Within r2SCAN+rVV10, a two-dimensional crystal of V₃Te₂ (I4/mmm) (1 layer) (remark: doubtful: it includes the strain energy of another functional's geometry) is found to have an E_f of -0.18 eV/atom.

Within MACE-MPA-0 (machine-learned potential), TiRu5Si4 (P4/mmm) is found to have an E_f of -0.68 eV/atom.

Within rVV10, HfZrSnS₆ (R3) is found to have an E_f of -1.24 eV/atom.

VAt₃ (P6₃/mcm) was studied in r2SCAN+rVV10, where its E_f equals -0.44 eV/atom.

Within r²SCAN, Zr3Ti4As4 (Immm) is found to have an E_f of -1.01 eV/atom.

CsRu(PO₄)₂ (R3̄) was studied in r²SCAN, where its E_f equals -2.00 eV/atom.

Within vdW-DF2, NbMn₂ (P6₃/mmc) is found to have an E_f of -0.16 eV/atom. When it is measured, the formation enthalpy is -45.04 kJ/mol (C14 Laves, MgZn2-type, 298 K, drop isoperibolic calorimetry in Ni bath).

TiAs₂O₆F₂ (P3̄m1) was studied in SevenNet-0+D3(BJ) (machine-learned potential), where its E_f equals -1.86 eV/atom.

Li₂HgGeS₃Se (Cc) was studied in r²SCAN, where its E_f equals -0.83 eV/atom.

Within HSE, BaMg₃Se₄ (P6₃/mmc) is found to have an E_f of -1.53 eV/atom.

Within AM05, Mg2La3Pt2AuIn (Amm2) (remark: doubtful: it includes the strain energy of another functional's geometry) is found to have an E_f of -0.79 eV/atom.

Zr₄TiIn₃ (I4/mmm) was studied in r²SCAN, where its E_f equals -0.34 eV/atom.

Na₃Tl₃GeI₈ (R3̄m) was studied in r2SCAN+rVV10, where its E_f equals -0.91 eV/atom.

ordered ZnS₀.₅Te₀.₅ (P4̄m2) was studied in HSE, where its E_f equals -0.73 eV/atom.

Within r²SCAN, HfTiMoPt (F4̄3m) is found to have an E_f of -0.66 eV/atom.

YScO₂(O₂) (Cm) was studied in r²SCAN, where its E_f equals -3.15 eV/atom.

Within r²SCAN, alpha-gallium(III) oxide is found to have an E_f of -2.07 eV/atom. When Ga2O3 (C2/m) is measured, the formation enthalpy is -1089 kJ/mol (298 K, Kubaschewski thermochemical tables).

LiRhCu₆ (P6̄m2) was studied in r²SCAN, where its E_f equals -0.03 eV/atom.

InBr (Fm-3m) was studied in RPA@r2SCAN (remark: doubtful: it includes the strain energy of another functional's geometry), where its E_f equals -0.80 eV/atom. Measurements on InBr (Cmcm) find a formation enthalpy of -41.9 kcal/mol (298 K).

Within r²SCAN, Tb2CrN4 (P21/m) is found to have an E_f of -1.31 eV/atom.

BaZnSn₂Se₆ (C2/c) was studied in r2SCAN+rVV10, where its E_f equals -0.85 eV/atom.

Zr₄CuAs (P4/mcc) was studied in PET-OMat-S (machine-learned potential), where its E_f equals -0.48 eV/atom.

C₅H₁₀N₂S₂ (C2/c) was studied in r2SCAN+D3(BJ), where its E_f equals -0.09 eV/atom.

In2UI8 (C2/m) was studied in r2SCAN+rVV10, where its E_f equals -0.75 eV/atom.